{"formula": "FeNi14Ge", "sg": "Amm2", "xc": "r²SCAN", "hull distance [meV per atom]": 66, "E_coh [eV per atom]": 4.63, "density of states at the Fermi level [per eV per atom]": 1.05, "unrenormalized Sommerfeld coefficient γ_0 [mJ/(mol K²)]": 39.4, "crystal density [g/cc]": 9.15}
{"formula": "rock-salt NbC", "sg": "Fm-3m", "xc": "PBEsol+DMFT", "electronic heat capacity coefficient [mJ/(mol K²)]": 1.850, "measured": "Sommerfeld coefficient 3 mJ/(mol K²) (from the normal state's heat capacity, on a pressed powder)"}
{"formula": "tetragonal FeAuZn6", "sg": "P4/mmm", "xc": "r²SCAN", "hull distance [meV per atom]": 46, "E_coh [eV per atom]": 2.17, "density of states at the Fermi level [per eV per atom]": 0.37, "unrenormalized Sommerfeld coefficient γ_0 [mJ/(mol K²)]": 7.04, "crystal density [g/cc]": 9.56, "formation energy with SOC [eV per atom]": -0.062}
{"formula": "monoclinic SrHfGe2O7", "sg": "C2", "xc": "r²SCAN", "isochoric molar heat capacity at 50 K [J/(mol K)]": 37, "isochoric molar heat capacity at 100 K [J/(mol K)]": 94, "isochoric molar heat capacity at 200 K [J/(mol K)]": 166, "isochoric molar heat capacity at 298 K [J/(mol K)]": 205, "isochoric molar heat capacity at 600 K [J/(mol K)]": 251, "isochoric molar heat capacity at 1000 K [J/(mol K)]": 265}
{"formula": "rhombohedral Pd12Au6Al", "sg": "R-3", "xc": "r²SCAN", "hull distance [meV per atom]": 13, "E_coh [eV per atom]": 4.06, "density of states at the Fermi level [per eV per atom]": 0.74, "unrenormalized Sommerfeld coefficient γ_0 [mJ/(mol K²)]": 33.2, "crystal density [g/cc]": 13.9, "formation energy with SOC [eV per atom]": -0.211}
{"formula": "Sr2Pd4Si3", "sg": "Cmce", "xc": "r²SCAN", "hull distance [meV per atom]": 135, "E_coh [eV per atom]": 4.43, "density of states at the Fermi level [per eV per atom]": 0.46, "unrenormalized Sommerfeld coefficient γ_0 [mJ/(mol K²)]": 9.72, "crystal density [g/cc]": 6.90}
{"formula": "rhombohedral Al3VO6", "sg": "R-3", "xc": "r2SCAN+U, quasi-harmonic to first order, at constant pressure, with the electrons' part, if any", "C_P (r²SCAN+U, T = 300 K) [J/(mol K)]": 168}
{"formula": "MoS2", "sg": "R-3m", "xc": "PBEsol+DMFT", "electronic heat capacity coefficient [mJ/(mol K²)]": 3.228}
{"formula": "tetragonal Ta2OsB2", "sg": "P4/mnc", "xc": "r²SCAN", "hull distance [meV per atom]": 11, "E_coh [eV per atom]": 7.99, "density of states at the Fermi level [per eV per atom]": 0.38, "unrenormalized Sommerfeld coefficient γ_0 [mJ/(mol K²)]": 4.50, "crystal density [g/cc]": 16.07, "formation energy with SOC [eV per atom]": -0.715}
{"formula": "monoclinic WTiSiGe3", "sg": "C2", "case": "(100) slab, film thickness 8.4 Å", "xc": "PBEsol+DMFT", "electronic heat capacity coefficient [mJ/(mol K²)]": 8.550}
{"formula": "cubic Pd3Ge", "sg": "Pm-3m", "xc": "PBEsol+DMFT", "electronic heat capacity coefficient [mJ/(mol K²)]": 1.480}
{"formula": "Cu2MgSiSe2S2", "sg": "C2", "xc": "r²SCAN", "phonon entropy at 50 K [J/(mol K)]": 29.6, "phonon entropy at 100 K [J/(mol K)]": 84.0, "phonon entropy at 200 K [J/(mol K)]": 177.6, "phonon entropy at 298 K [J/(mol K)]": 245.6, "phonon entropy at 600 K [J/(mol K)]": 376.8, "phonon entropy at 1000 K [J/(mol K)]": 477.6}